## Th2RhAu in P21/m, no. 11
DFT-r2SCAN results
cell volume per atom: 25 Å^3/atom

## W3MoB4 in Pmm2
DFT-r2SCAN results
modulus of rigidity: 207.3 GPa
modulus of elasticity: 520 GPa

## NaBiO2 in C2/c, no. 15, uniaxially strained by -0.75% along [001]
DFT-PBE results
orientationally averaged effective hole mass (harmonic average): 0.681 m_e
strain energy per atom: 0.379 meV atom⁻¹
uniaxial stress σ (positive in tension): -0.895 GPa

## NaCeIO6 in P312, no. 149
DFT-r2SCAN results
cell volume per atom: 15 Å^3/atom

## SrC4O4 in C2/m
DFT-r2SCAN results
enthalpy of formation: -1.2 eV per atom

## orthorhombic LaTaO4
DFT-r2SCAN results
density: 7.76 g/cm^3
ΔE vs. competing phases: -52 meV atom⁻¹
E_coh: 7.39 eV per atom

## PrCo4B4 in P42/n, no. 86
DFT-PBE results
enthalpy of formation: -0.4 eV per atom

## Tl7Fe2O2Cl8 in I4/mmm, no. 139
DFT-r2SCAN results
ΔE vs. competing phases: 27 meV atom⁻¹
DOS(EF): 0.08 per eV per atom

## β-BeO
DFT-HSE06 results
theoretical min. direct gap: 9.18 eV
lab value: BeO (wurtzite, P63mc): band gap = 10.6 eV

## ZrTeI in Pmmn, no. 59
r2SCAN+rVV10 results
ionisation energy of a free-standing layer: 4.59 eV
vacuum level difference across the freestanding monolayer: 0.00 eV
theoretical ΔEg (free-standing 1L − bulk): 0.00 eV
net magnetic moment per unit area of a freestanding monolayer: 0 μB per nm²
energy of exfoliation: 18.1 meV/Å²

## BOI in P63/m, no. 176
DFT-PBE results
theoretical min. direct gap: 4.15 eV

## Ba2HoCu3O6 in P4/mmm
DFT-HSE06 results
enthalpy of formation: -2.0 eV per atom

## epsilon-TaN in P-62m, no. 189, P = 6 GPa
DFT-r2SCAN results
DOS near EF (about ±0.2 eV): 0.083 states/eV per atom
Drude plasma energy ħω_p averaged over directions: 3.284 eV
free-carrier plasma energy in the ab plane: 3.299 eV
Drude plasma energy ħω_p along the c axis: 3.253 eV
orientation-averaged ρλ product: 35.88 10⁻¹⁶ Ω m²
(ρλ)_ab: 34.53 10⁻¹⁶ Ω m²

## Mo4CrB14 in R-3m, no. 166, NSP calculation
DFT-PBE results
density: 6.15 g/cm^3
E_coh: 6.45 eV per atom
DOS(EF): 0.34 per eV per atom

## Na4CuO4 in I4/m, no. 87
r2SCAN+rVV10 results
density: 3.17 g/cm^3
E_coh: 3.45 eV per atom

## TiAl3-type TlPd3 in I4/mmm, no. 139
DFT-PBEsol results
cell volume per atom: 16 Å^3/atom
lab value: volume = 16.11 Å³/atom (diffraction)